Calculated properties

## InB4NP4 [R3m, no. 160]
HSE results
ΔEf: -0.11 eV/atom

## Ta4SiP [P4/mcc]
r²SCAN results
ΔEf: -0.65 eV/atom

## Pt2Au [I4/mmm, no. 139]
r²SCAN results
ΔEf: 0.05 eV/atom

## SrCa3Ag6In2 [Pm]
GAM results
ΔEf: -0.09 eV/atom

## Bi2SbSe4 [Imma, no. 74]
PET-OMat-S (machine-learned potential) results
ΔEf: -0.26 eV/atom

## Ra7Ca2Mn3V2O20 [R-3m, no. 166]
r²SCAN+U results
ΔEf: -2.81 eV/atom

## CdTiO3 [R3c, no. 161]
HSE results
ΔEf: -2.39 eV/atom
measured: CdTiO3 (R-3): formation enthalpy -1231 kJ/mol (298 K, Barin's thermochemical tables)

## C18H14FN3O2S2 [P-1, no. 2]
r²SCAN+rVV10 results
ΔEf: -0.11 eV/atom

## SrCa2CuF8 [P-1, no. 2]
r²SCAN results
ΔEf: -3.59 eV/atom

## MgScCuAg3 [R3m, no. 160]
HSE results
ΔEf: -0.12 eV/atom

## Cs2AgSbCl6 double perovskite [Fm-3m]
GGA-PBE results
ΔEf: -1.33 eV/atom

## Mn2W [C2/m]
GGA-PBEsol results
ΔEf: 0.12 eV/atom

## Co3Cu4 [Imm2, no. 44]
r²SCAN+rVV10 results
remark: doubtful: it includes the strain energy of another functional's geometry
ΔEf: 0.12 eV/atom

## SiGe5N8 [Cc]
vdW-DF2 results
remark: doubtful: it includes the strain energy of another functional's geometry
ΔEf: -0.01 eV/atom

## NaSiS2 [P2/m]
r²SCAN+rVV10 results
ΔEf: -1.00 eV/atom

## K2MoF5 [C2/c, no. 15]
r²SCAN+U results
ΔEf: -2.97 eV/atom

## AlInSe3 [R3m, no. 160]
SG4 results
remark: doubtful: it includes the strain energy of another functional's geometry
ΔEf: -0.61 eV/atom

## Ba2InP2 [Cmc21, no. 36]
r²SCAN+rVV10 results
ΔEf: -1.00 eV/atom

## ZrV3S5Te3 [P3m1, no. 156]
rev-vdW-DF2 results
ΔEf: -0.82 eV/atom

## Ge3Se2I2 [C2/m, no. 12]
r²SCAN+rVV10 results
ΔEf: -0.21 eV/atom

## K3AsS4 [I-42m, no. 121]
r²SCAN results
ΔEf: -0.93 eV/atom

## CrNb2AlC3 [R3m, no. 160]
GGA-PBEsol results
ΔEf: -0.27 eV/atom

## SnPbSSe [Pm, no. 6]
rev-vdW-DF2 results
ΔEf: -0.55 eV/atom

## Ti2TaCo3 [P4/mmm, no. 123]
SevenNet-l3i5 (machine-learned potential) results
ΔEf: -0.32 eV/atom

## Ta2Nb2Ru [I4/mmm, no. 139]
vdW-DF3-opt1 results
remark: doubtful: it includes the strain energy of another functional's geometry
ΔEf: -0.22 eV/atom

## CuMn7(PO4)12 [P1, no. 1]
r²SCAN+U results
ΔEf: -1.98 eV/atom

## GaBr2I [C2/m, no. 12]
r²SCAN+D3(BJ) results
ΔEf: -0.96 eV/atom

## RbKPaO4 [I4mm]
r²SCAN results
ΔEf: -2.66 eV/atom

## AlNb3O6 [P6322]
r²SCAN results
ΔEf: -2.71 eV/atom

## AlCrF6 [Fm-3m, no. 225]
r²SCAN+U results
ΔEf: -3.44 eV/atom

## HgTeCl [C2/m, no. 12]
r²SCAN+rVV10 results
ΔEf: -0.50 eV/atom

## Rh4PdSi2 [R-3m, no. 166]
RPA@r²SCAN results
ΔEf: -0.43 eV/atom